1. cubic LaLu3S4 [Pm-3m]: PBE cell volume per atom 21.2 Å³ per atom
2. K2PdBr4 [P4/mmm]: r2SCAN+rVV10 cell volume per atom 32.5 Å³ per atom [experiment: volume 33.79 Å³/atom (diffraction)]
3. Tl2InBr3 [Amm2]: r2SCAN+rVV10 cell volume per atom 32.3 Å³ per atom
4. wurtzite zinc(II) oxide, at 5 GPa: PET-MAD-S 1.6+D3(BJ) (machine-learned potential) cell volume per atom 11.3 Å³ per atom [experiment: ZnO (P63mc) at ambient pressure: volume 11.90 Å³/atom (298 K, diffraction)]
5. wurtzite AlN [P63mc]: PBE+D3(BJ) cell volume per atom 10.4 Å³ per atom [experiment: volume 10.43 Å³/atom (diffraction)]
6. GaVO4 [I-4]: r2SCAN cell volume per atom 19.5 Å³ per atom
7. CaC2-I [I4/mmm], at 10 GPa: PET-OMAD-S+D3(BJ) (machine-learned potential) cell volume per atom 13.1 Å³ per atom [experiment: CaC2 (P-1) at ambient pressure: volume 16.32 Å³/atom (diffraction)]
8. orthorhombic CaAl2Se4 [Imma]: r2SCAN cell volume per atom 25.4 Å³ per atom
9. rhombohedral Na2Au6Zn11 [R-3m]: r2SCAN cell volume per atom 16.8 Å³ per atom
10. tetragonal Na2BeP2 [P-421m]: r2SCAN+rVV10 cell volume per atom 16.9 Å³ per atom
11. rock-salt titanium monocarbide [Fm-3m]: PBE cell volume per atom 10.2 Å³ per atom [experiment: volume 10.13 Å³/atom (diffraction)]
12. tetragonal MgBeSiO4 [I-4]: r2SCAN cell volume per atom 10.2 Å³ per atom
13. TiMoN2 [P63/mmc]: r2SCAN cell volume per atom 9.8 Å³ per atom
14. tetragonal ScNi2Si3 [I4/mmm]: r2SCAN cell volume per atom 14.0 Å³ per atom
15. rhombohedral MgFeO3 [R3]: r2SCAN+U cell volume per atom 9.8 Å³ per atom
16. hexagonal KMgAs [P63/mmc]: PBE cell volume per atom 30.3 Å³ per atom
17. cubic LiVIrGa [F-43m]: r2SCAN+rVV10 cell volume per atom 13.0 Å³ per atom
18. tetragonal Mg2Pt3AlGe3 [I-4m2]: r2SCAN cell volume per atom 18.0 Å³ per atom
19. trigonal LaCuS2 [P3m1]: PBEsol cell volume per atom 21.8 Å³ per atom [experiment: LaCuS2 (P21/c): volume 20.86 Å³/atom (diffraction)]
20. trigonal Ag2In3 [P-3m1]: PBEsol cell volume per atom 22.3 Å³ per atom
21. RbZnSb [P63/mmc]: r2SCAN+rVV10 cell volume per atom 32.9 Å³ per atom
22. trigonal Ru2CuNi [P3m1]: PBE cell volume per atom 13.0 Å³ per atom
23. zinc-blende aluminium phosphide, -1% uniaxial strain parallel to [111]: PET-OMAD-S (machine-learned potential) cell volume per atom 20.4 Å³ per atom
24. orthorhombic RuIr2Zn [Cmcm]: PBE cell volume per atom 14.3 Å³ per atom
25. cubic Pd2InAl [Fm-3m]: r2SCAN cell volume per atom 15.9 Å³ per atom
26. TaW2 [I4/mmm]: LDA cell volume per atom 15.9 Å³ per atom
27. tetragonal Ba5O4(O2) [I4mm]: r2SCAN cell volume per atom 20.5 Å³ per atom
28. orthorhombic BaGeH [Cmcm]: r2SCAN cell volume per atom 24.4 Å³ per atom
29. α-lanthanum carbide: r2SCAN+SOC cell volume per atom 17.1 Å³ per atom [experiment: volume 16.95 Å³/atom (diffraction)]
30. cubic lithium sulphide, biaxial ε_∥ = +2.4%, (111) plane: AM05 cell volume per atom 15.9 Å³ per atom [experiment: unstrained Li2S (Fm-3m): volume 15.62 Å³/atom (diffraction)]
31. orthorhombic MgNiSb [Pnma]: r2SCAN cell volume per atom 18.3 Å³ per atom
32. Rb3TaMn2As4 [Cm]: r2SCAN+rVV10 cell volume per atom 29.0 Å³ per atom